{"formula": "hcp osmium", "experiment": "volume = 13.98 Å³/atom (diffraction)", "xc": "PBEsol", "volume [Å³ per atom]": 13.9}
{"formula": "orthorhombic Pr3GaGe3(112) slab", "sg": "Imm2", "xc": "r²SCAN", "surface energy [J/m²]": 0.88}
{"formula": "wurtzite-derived Mg2SbN3", "sg": "Cmc21", "case": "Al on Mg's site, in equilibrium with the phases into which the crystal would decompose", "xc": "r2SCAN with HSE06 band edges", "formation energy with Fermi level in mid gap [eV]": 0.32}
{"formula": "triclinic magnesium pyroborate", "case": "Li-for-Mg substitution (Li_Mg), atomic position 2i: 0.27, 0.63, 0.9", "xc": "DD-RSH-CAM", "remark": "further charges may be stable", "transition level above valence band (0/-1) [eV]": 2.65, "transition level below conduction band (0/-1) [eV]": 7.05}